Laboratory data

UOSe (tetragonal, P4/nmm, Z = 2) by measurement -> volume of the unit cell 106.4 Å³, or 17.73 Å³ per atom
Al2ZnSe4 (I-4, 14 atoms per cell, diffraction) by measurement -> volume of the unit cell 330.1 Å³, or 23.58 Å³ per atom
Fe2MnSi (L2_1 full Heusler, Fm-3m, 16 atoms per cell, 300 K, powder XRD) by measurement -> volume of the unit cell 181.7 Å³, or 11.36 Å³ per atom
VO (rock-salt, Fm-3m, Z = 4) by measurement -> volume of the unit cell 68.57 Å³, or 8.57 Å³ per atom
TeI (P-1, 16 atoms per cell, diffraction) by measurement -> volume of the unit cell 616 Å³, or 38.50 Å³ per atom
VPO4 (Cmcm, 24 atoms per cell, X-ray diffraction) by measurement -> volume of the unit cell 255.6 Å³, or 10.65 Å³ per atom
Sc2W3O12 (Pbcn, 68 atoms per cell, 150 K, diffraction) by measurement -> volume of the unit cell 1237 Å³, or 18.19 Å³ per atom
Sr3P3ClO10 (Pnma, Z = 4, diffraction) by measurement -> volume of the unit cell 995.7 Å³, or 14.64 Å³ per atom